## HfCr2 (C15, Fd-3m, 24 atoms per cell)
Experimental results
volume of the unit cell: 364 Å³, or 15.17 Å³ per atom

## Mg12Ce (tetragonal, I4/mmm, 26 atoms per cell)
Experimental results
volume of the unit cell: 636.5 Å³, or 24.48 Å³ per atom

## CsMnC3S3N3 (P21/c, 44 atoms per cell, 20 K, diffraction)
Experimental results
volume of the unit cell: 949.7 Å³, or 21.58 Å³ per atom

## MgSe (Fm-3m, 8 atoms per cell, powder, X-ray diffraction)
Experimental results
volume of the unit cell: 163 Å³, or 20.38 Å³ per atom

## H7C3SN3O3 (P21/c, Z = 4, 153 K, diffraction)
Experimental results
volume of the unit cell: 681.5 Å³, or 10.02 Å³ per atom

## Ba2PrSbO6 (Fm-3m, 40 atoms per cell, 295 K, powder X-ray diffraction)
Experimental results
volume of the unit cell: 637 Å³, or 15.92 Å³ per atom

## HoRh (CsCl type, Pm-3m, Z = 1, 298 K)
Experimental results
volume of the unit cell: 38.51 Å³, or 19.26 Å³ per atom

## CaBPO5 (P3121, Z = 3, diffraction)
Experimental results
volume of the unit cell: 255.5 Å³, or 10.65 Å³ per atom

## Ce3Al (hexagonal, Ni3Sn type, P63/mmc, Z = 2)
Experimental results
volume of the unit cell: 234.2 Å³, or 29.27 Å³ per atom

## Ta (Im-3m, 2 atoms per cell, 293 K, X-ray diffraction)
Experimental results
volume of the unit cell: 36.03 Å³, or 18.02 Å³ per atom

## Ag3AsS3 (proustite, R3c, hexagonal axes, 42 atoms per cell)
Experimental results
volume of the unit cell: 876.2 Å³, or 20.86 Å³ per atom

## B3H12N (Cmcm, 64 atoms per cell, 150 K, diffraction)
Experimental results
volume of the unit cell: 496 Å³, or 7.75 Å³ per atom

## H8C6NO2F (P212121, Z = 4, 150 K, diffraction)
Experimental results
volume of the unit cell: 596.1 Å³, or 8.28 Å³ per atom

## YCo5 (P6/mmm, 6 atoms per cell)
Experimental results
volume of the unit cell: 84.11 Å³, or 14.02 Å³ per atom

## NiSb2O4 (P42/mbc, Z = 4, diffraction)
Experimental results
volume of the unit cell: 414.1 Å³, or 14.79 Å³ per atom

## Rb3BiO3 (P213, Z = 4, single crystal, single-crystal X-ray diffraction)
Experimental results
volume of the unit cell: 671 Å³, or 23.97 Å³ per atom